First-principles data

[r2SCAN] orthorhombic Rh3Ni3Sc2 (Pmmm, orthorhombic): single-crystal elastic constant C11 = 239 GPa, single-crystal elastic constant C12 = 133 GPa, single-crystal elastic constant C13 = 160 GPa, single-crystal elastic constant C22 = 228 GPa, single-crystal elastic constant C23 = 146 GPa, single-crystal elastic constant C33 = 226 GPa
[r2SCAN+rVV10 with HSE06 band edges] Fm-3m CrN(100) on F-43m ZnSe(110): valence band offset ΔE_v (positive if lower in ZnSe) = 0.61 eV, conduction band offset ΔE_c (positive if lower in ZnSe) = -0.12 eV
[r2SCAN+rVV10] monoclinic Bi2Sn2PtSe2 (C2/m, monoclinic): single-crystal elastic constant C11 = 89.1 GPa, single-crystal elastic constant C12 = 22.8 GPa, single-crystal elastic constant C13 = 23.8 GPa, single-crystal elastic constant C22 = 55.1 GPa, single-crystal elastic constant C23 = 23.7 GPa, single-crystal elastic constant C33 = 43.4 GPa
[r2SCAN+U shifted to the HSE06 gap] orthorhombic CrCa2O4 (Pna21, orthorhombic): refractive index at 589 nm for light polarized along a = 2.00, refractive index for 589 nm light polarised parallel to the b-axis = 2.02, refractive index n_c at 589 nm = 1.99
[r2SCAN] KLuS2 (R-3m) (remark: without LO-TO splitting): maximum zone-center phonon frequency (no LO-TO splitting) = 286 cm-1; vs experimental value: highest zone-centre phonon 287 cm⁻¹ (single crystal, 300 K, Raman)
[r2SCAN] monoclinic Zn3Cd2Se2Te3 (Cm, monoclinic): calculated smallest direct gap = 1.339 eV
[r2SCAN] tetragonal ordered RhIn0.5Ga0.5 (P4/mmm, tetragonal): occupation n_4s per Ga atom = 1.0, Ga 4s-band center vs. E_F (occupied states) = -7.79 eV, occupation n_4p per Ga atom = 2.0, Ga 4p-band center vs. E_F (occupied states) = -4.38 eV
[r2SCAN+rVV10] orthorhombic ErCsSiS4 (P212121, orthorhombic): cesium phonon band centre = 56 cm-1, erbium phonon band centre = 99 cm-1, silicon phonon band centre = 405 cm-1, sulfur phonon band centre = 247 cm-1
[r2SCAN+rVV10] orthorhombic NbTiSrTl5Se8 (P21212, orthorhombic): volume per atom = 29.6 Å3/atom
[r2SCAN] LaAcO2Te (I4mm) (remark: without LO-TO splitting): maximum zone-center phonon frequency (no LO-TO splitting) = 407 cm-1
[r2SCAN+rVV10] monoclinic PuY2Cs3Se6 (C2/m, monoclinic): closest Y–Se contact distance = 2.89 Å, closest Pu–Se contact distance = 2.94 Å, closest Cs–Se contact distance = 3.55 Å
[r2SCAN] orthorhombic Mo2C, dilute point defect Zr_Mo (remark: with a chemical potential of -0.08 eV for the replaced atom): solution energy E_sol (elemental solute reference) = -1.01 eV
[r2SCAN with HSE06 band edges] Cr3Si/Cd2SeTe(110) Schottky junction (remark: this method failed a lab check: a barrier's change between two contacts on one III–V crystal; this method failed a lab check: a barrier's change between two nitrides or other such compounds on Si or Ge): electron barrier height = -0.181 eV, hole barrier height = 1.28 eV
[r2SCAN] tetragonal Al2InIr3 (P4/mmm, tetragonal): interband contribution to ε_2 at 0.5 eV = 41, interband contribution to ε_2 at 0.75 eV = 28, interband contribution to ε_2 at 1 eV = 20, interband contribution to ε_2 at 1.25 eV = 14, interband contribution to ε_2 at 1.5 eV = 12, interband contribution to ε_2 at 2 eV = 14
[r2SCAN] tetragonal GeS2 (I-42d, tetragonal): Voigt–Reuss–Hill shear modulus = 16.51 GPa, Young's modulus (Voigt–Reuss–Hill average) = 40.41 GPa, elastic tensor component C11 = 46.08 GPa, elastic tensor component C12 = -0.69 GPa, elastic tensor component C13 = 25.20 GPa, elastic tensor component C33 = 46.15 GPa; vs experimental value: GeS2 (amorphous): shear modulus 8.9 GPa, Young's modulus 20 GPa
[r2SCAN] tetragonal Zn2CoMo (P4mm, tetragonal): CIE 1976 lightness = 80, CIELAB a* = 2, b* = 0.00, chroma (C*_ab) = 2
[r2SCAN+rVV10] orthorhombic VNiFr2S4 (Fddd, orthorhombic): Curie-Weiss temperature θ_CW = -14 K
[r2SCAN+U+rVV10] triclinic VAg2TlCl6 (P1, triclinic): μ_0M_s = 0.095 T
[r2SCAN] LaZnSbO (P4/nmm): average on-site force constant of La = 151 N/m, average on-site force constant of Zn = 63 N/m, average on-site force constant of Sb = 105 N/m, average on-site force constant of O = 114 N/m
[r2SCAN+DMFT at 600 K with a fixed double counting, paramagnetic] tetragonal RuMn4W5 (P4/mmm, tetragonal), double counting: fixed, bands: r2scan, kelvin: 600: PM-state E_gap (DMFT) = 0.0 eV, ratio of the DMFT effective mass to the band mass = 1.34, DMFT-calculated electronic heat capacity coefficient per f.u. = 37.4 mJ/(mol K²), largest screened local moment along one axis from paramagnetic DMFT = 0.50 μ_B, maximum instantaneous local moment along a single axis (DMFT) = 1.92 μ_B
[SOGGA] cubic Ag (Fm-3m, cubic), point defect Gd_Ag, 1-in-27 replacement (remark: doubtful): mean density of states in a window of roughly ±0.4 eV centred on E_F = 0.339 states/eV per atom, spin polarization around the Fermi energy = -15.98 %
[r2SCAN + SOC] cubic Zn4OS3 (P-43m, cubic), n-type conduction: maximum power factor per unit relaxation time (PF/τ) at room temperature = 1.8 ×10¹⁰ W/(m K² s), maximum power factor per unit relaxation time (PF/τ) at 600 K = 5.3 ×10¹⁰ W/(m K² s), maximum power factor per unit relaxation time (PF/τ) at 900 K = 12 ×10¹⁰ W/(m K² s)
[r2SCAN] trigonal NpTlRbF6 (P-31c, trigonal): magnitude of the spin contribution to the neptunium magnetic moment in the presence of SOC = 2.45 μ_B
[r2SCAN] tetragonal RhCoTi6 (I4/mmm, tetragonal): Ti 3d partial density of states at the Fermi level per eV per Ti atom = 1.04, Co 3d partial density of states at the Fermi level per eV per Co atom = 0.32, Rh 4d partial density of states at the Fermi level per eV per Rh atom = 0.24
[r2SCAN] monoclinic CaGeO4H2 (Cc, monoclinic): V_zz(Ca) = 1.23 ×10²¹ V/m², EFG asymmetry (Ca) = 0.79, Ca quadrupolar coupling constant C_Q (absolute value) = 1.21 MHz, max. NQR freq. (Ca) = 0.242 MHz, V_zz(Ge) = -8.22 ×10²¹ V/m², EFG asymmetry (Ge) = 0.72
[r2SCAN] cubic MnCo5S8 (F-43m, cubic): onset of opposite-spin states below the top of the valence band = 0.23 eV, energy of the other spin channel's band edge above the conduction band minimum = 0.27 eV
[r2SCAN] ScZr2Al (Cmcm): CIE 1976 lightness = 79, CIELAB a* = -1, b* = 1, chroma (C*_ab) = 2
[r2SCAN shifted to the HSE06 gap] monoclinic V3MgO9 (C2/c, monoclinic): calculated absorption onset relative to the band gap = 0.05 eV, direct absorption onset at α = 10 μm⁻¹ = 1.17 eV, limiting efficiency of a 0.5-micrometre-thick solar cell based on the direct absorption spectrum = 31.3 %
[DD-RSH-CAM] orthorhombic Ba2BN2F (Pnma, orthorhombic), point defect F_N, crystallographic site 4c, frac. coords. [0.31, 0.25, 0.74]: (0/2+) thermodynamic transition level above the valence band edge = 1.71 eV, (0/2+) thermodynamic transition level below the conduction band edge = 3.13 eV, (−/0) thermodynamic transition level above the valence band edge = 4.18 eV, (−/0) thermodynamic transition level below the conduction band edge = 0.66 eV, (2−/−) thermodynamic transition level above the valence band edge = 4.52 eV, (2−/−) thermodynamic transition level below the conduction band edge = 0.32 eV
[r2SCAN] hexagonal PdIrMg4Ge2 (P-6m2, hexagonal), 193Ir Mössbauer spectrum: Ir IS vs. Ir metal = 0.24 mm/s
[r2SCAN] Si in place of Ge at the interface of NiGe(010) on Ge(001), 1.55×10¹⁴ per cm² (remark: an idealized interface; this method failed its lab check): interfacial segregation energy (Ge bulk reference) = -0.39 eV, segregation energy E_seg from the NiGe interior = -0.01 eV, impurity energy in bulk NiGe relative to bulk germanium = -0.38 eV
[r2SCAN+rVV10] orthorhombic Y2CeS5 (Cmcm, orthorhombic): heat of formation = -2.18 eV per atom